Simulation summary

La3Cu3Zn8 (space group Immm) by DFT-r2SCAN -> Im ε_inter at ħω = 3 eV 9.0, Im ε_inter at ħω = 5 eV 7.6
Ba2Ca3Bi4 (space group P21/c) by r2SCAN+rVV10 -> hole mass along the b-axis 0.28 m_e, hole effective mass at 8° from the c axis 0.73 m_e, m_h* (8° from a*) 2.9 m_e
Ba4Zn3Ga2 (space group C2/m) by DFT-r2SCAN -> rigidity modulus 12.8 GPa, elastic modulus 32.7 GPa, lateral contraction ratio ν 0.28, mass density 5.24 g cm⁻³, modulus of hydrostatic compression 24.4 GPa, A_U 1.2
LaSO (space group Cmce) by evGW0@r2SCAN -> calculated energy gap 3.28 eV [expt.: optical gap = 2.56 eV (the onset of absorption within the sulphur pairs, at an unstated temperature, by diffuse reflectance, on a powder)]
HfMnZn17 (space group R3m) by DFT-r2SCAN -> unscreened plasma frequency 3.79 eV, rms electron group velocity at E_F 6.06 ×10⁵ m/s, ρ_0 × λ 22.3 ×10⁻¹⁶ Ω m², minimum unscreened plasma frequency 3.62 eV, largest principal value of ω_p 4.11 eV, product of resistivity and electron mean free path along the most favourable axis 20.0 ×10⁻¹⁶ Ω m²
Nb2V3Al (space group P63/mmc), (10-10) surface, 12.7 Å film by r2SCAN+rVV10 -> work function Φ 4.16 eV
Cs2S(001) [Pnma] on top of InP(100) [F-43m] by r2SCAN+rVV10 -> work of separation (WoS) 0.616 J/m², shortest interatomic distance across the interface 2.45 Å, interfacial dipole -1.70 eV
Y2Rh2Si (space group C2/c) by DFT-r2SCAN -> volume per atom 19.5 Å3/atom